First-principles data

compound & space group & system & observed & method & result \\
\hline
Ge₂ON₂(110) (Cmc2₁) grown on Ag₂O₃(010) (Fdd2) & - & - & - & r²SCAN+rVV10 with HSE06 band edges & Ev(film) - Ev(substrate) -0.83 eV; Ec(film) - Ec(substrate) 1.93 eV \\
Zr₅Si₂Te₂ & No. 64 & - & - & r2SCAN meta-GGA & rigidity modulus 63.1 GPa; Young's modulus (Y) 159 GPa; Poisson coefficient 0.26; mass per unit volume 6.75 g/cm3; bulk modulus B 108 GPa; universal elastic anisotropy index 0.18 \\
Rb₅OIBr₂ & No. 71 & - & - & r²SCAN+rVV10 & unsigned quadrupole coupling constant (QCC) of I 60.4 MHz; highest NQR transition frequency for I 17.8 MHz; EFG Vzz (Br) -1.45 ×10²¹ V/m²; asymmetry parameter η of the Br EFG tensor 0.88; unsigned quadrupole coupling constant (QCC) of Br 10.8 MHz; highest NQR transition frequency for Br 6.05 MHz \\
ZrBaAs₂ & No. 166 & - & - & r²SCAN+rVV10 & bulk resistivity times mean free path along the axis where the product is largest 85.5 ×10⁻¹⁶ Ω m² \\
Cu₃Zr & No. 59 & - & - & r2SCAN meta-GGA & reflectance at 450 nm 52 %; reflectance at 550 nm 48 %; reflectance at 633 nm 52 %; reflectance at 650 nm 52 % \\
AgMg₁₆La₂ & No. 160 & neutral V_La center, site 3a at 0 0 0.34, La-rich & - & r2SCAN meta-GGA & E_f (unrelaxed) 3.05 eV; ΔM_tot 0.0 μB \\
PtIrScMg & No. 216 & - & - & HSE06 hybrid DFT & mean Fermi speed 4.831 10⁵ m/s \\
Ta₄Ba₅O₁₅ & No. 164 & - & band gap 3.98 eV (powder, UV-vis diffuse reflectance) & G0W0 with spin-orbit coupling & theoretical energy gap 5.1 eV \\
2H-molybdenum diselenide & - & - & bulk modulus 45.7 GPa (2H, high-pressure X-ray diffraction) & r²SCAN+rVV10 & bulk elastic modulus 50 GPa \\
(001)-oriented Mo₂V₅ surface & No. 12 & top layer half a plane of Mo, then V & - & r2SCAN meta-GGA & mean surface energy γ 3.16 J m-2; mean surface stress (fxx + fyy)/2 (tension positive) 1.9 N/m \\
Au₃SrSb & No. 63 & - & - & r²SCAN+rVV10 & DOS at the Fermi level 0.35 per eV per atom \\
Cd2VO3(PO4) & Cm & - & - & r2SCAN meta-GGA & EFG Vzz (Cd) 6.55 ×10²¹ V/m²; asymmetry parameter η of the Cd EFG tensor 0.82; EFG Vzz (V) 5.09 ×10²¹ V/m²; asymmetry parameter η of the V EFG tensor 0.37; unsigned quadrupole coupling constant (QCC) of V 6.40 MHz; highest NQR transition frequency for V 1.35 MHz \\